The first ionisation energy of the bromine (Br) atom is 1140 kJ/mol. For krypton (Kr), the first ionisation energy is 1351 kJ/mol. Rubidium (Rb) has a first ionisation energy of 403 kJ/mol. The first ionisation energy of strontium (Sr) is 549 kJ/mol. The element yttrium (Y) has a first ionisation energy of 600 kJ/mol. What is the first ionisation energy of zirconium (Zr)? It is 640 kJ/mol. The first ionisation energy of the niobium (Nb) atom is 652 kJ/mol. The first ionisation energy of molybdenum (Mo) is 684 kJ/mol. The measured first ionisation energy of technetium (Tc) is 687 kJ/mol. The first ionisation energy of ruthenium (Ru) is 710 kJ/mol.